Simulation summary

* rhombohedral ordered Ba0.2Sr0.8H2 [R-3m]: DFT (r2SCAN) volume 17.6 Å³/atom
* tetragonal barium zinc oxide Ba3ZnO4 [P4/mmm]: DFT (r2SCAN) volume 18.9 Å³/atom
* LiNbO3-type MgTiO3 [R3c]: SevenNet-l3i5 (machine-learned potential) volume 10.5 Å³/atom; vs measured: MgTiO3 (R-3): volume 10.25 Å³/atom (diffraction)
* monoclinic ordered BeHg0.5Zn0.5S2 [Cm]: hybrid DFT (HSE06) volume 18.3 Å³/atom
* Ti3Ir [Immm]: r²SCAN+D3(BJ)-ATM volume 15.4 Å³/atom; vs measured: Ti3Ir (Pm-3n): volume 15.71 Å³/atom (diffraction)
* trigonal ordered Mg0.8Cd0.2S [P3m1]: DFT (r2SCAN) volume 23.2 Å³/atom
* wurtzite HgTe: r²SCAN+rVV10 volume 34.8 Å³/atom; vs measured: HgTe (F-43m): volume 34.01 Å³/atom (diffraction)
* orthorhombic rubidium barium palladium fluoride RbBaPdF6 [Imma]: DFT (r2SCAN) volume 19.1 Å³/atom
* tetragonal magnesium aluminum telluride MgAl2Te4 [I-42m]: r²SCAN+rVV10 volume 31.9 Å³/atom
* rhombohedral iron zinc indium nitride Fe6ZnInN2 [R-3m]: DFT (r2SCAN) volume 11.6 Å³/atom
* 1T-PdSe2: DFT (PBEsol) volume 19.2 Å³/atom; vs measured: PdSe2 (Pbca): volume 21.20 Å³/atom (diffraction)
* cubic intermetallic LaAu4In [F-43m]: DFT (r2SCAN) volume 21.2 Å³/atom
* orthorhombic ordered Zr0.5Ti2.5Sn [Pmm2]: PET-OMAD-S (machine-learned potential) volume 18.2 Å³/atom
* orthorhombic intermetallic MnFe2PtNi2 [Pmmm]: DFT (PBEsol) volume 12.0 Å³/atom
* PbUHfO6 [P-31c]: DFT (r2SCAN) volume 15.8 Å³/atom
* tetragonal protactinium platinum copper silicide PaPtCuSi2 [I-4m2]: DFT (r2SCAN) volume 16.3 Å³/atom
* rhombohedral Y2NS [R3m]: hybrid DFT (HSE06) volume 17.7 Å³/atom
* Cs4ZnBi2 [C2221]: r²SCAN+rVV10 volume 48.9 Å³/atom
* trigonal CsGeO6I [P312]: hybrid DFT (HSE06) volume 16.8 Å³/atom
* tetragonal intermetallic VSn4 [I-42m], uniaxially strained by +2% along [100]: PET-OMat-S (machine-learned potential) volume 24.8 Å³/atom
* orthorhombic lead sulfide PbS2 [Pnnm]: DFT (PBEsol) volume 27.3 Å³/atom
* triclinic AgCuSF6 [P1]: r²SCAN+rVV10 volume 13.2 Å³/atom
* NbRuSi [P-6m2]: WC volume 14.6 Å³/atom
* trigonal lithium yttrium sulfide LiYS2 [P-3m1]: hybrid DFT (HSE06) volume 20.6 Å³/atom
* tetragonal intermetallic Sc2MgAl [P4/mmm]: DFT (r2SCAN) volume 21.1 Å³/atom
* monoclinic thallium palladium bromide TlPdBr3 [C2/c]: r²SCAN+rVV10 volume 30.0 Å³/atom
* PtTe2 [P-3m1]: DFT (LDA) volume 23.9 Å³/atom; vs measured: volume 24.43 Å³/atom (diffraction)
* monoclinic calcium niobium oxide CaNb2O6 [C2/m]: optPBE-vdW volume 14.1 Å³/atom; vs measured: CaNb2O6 (Pbcn): volume 12.41 Å³/atom (diffraction)
* tetragonal ordered Ba0.5Sr0.5TiN2 [I-4]: r²SCAN+D3(BJ)-ATM volume 16.2 Å³/atom
* cubic potassium neptunium sulfide KNpS3 [Pm-3m]: r²SCAN+rVV10 volume 27.3 Å³/atom
* Ruddlesden-Popper Sr2TiO4 [I4/mmm], +1% biaxial strain in the (001) plane: rigid-ion Morse (force field) volume 14.0 Å³/atom; vs measured: unstrained Sr2TiO4 (I4/mmm): volume 13.58 Å³/atom (diffraction)
* orthorhombic Cs2PdClBr3 [Amm2]: DFT (r2SCAN) volume 41.4 Å³/atom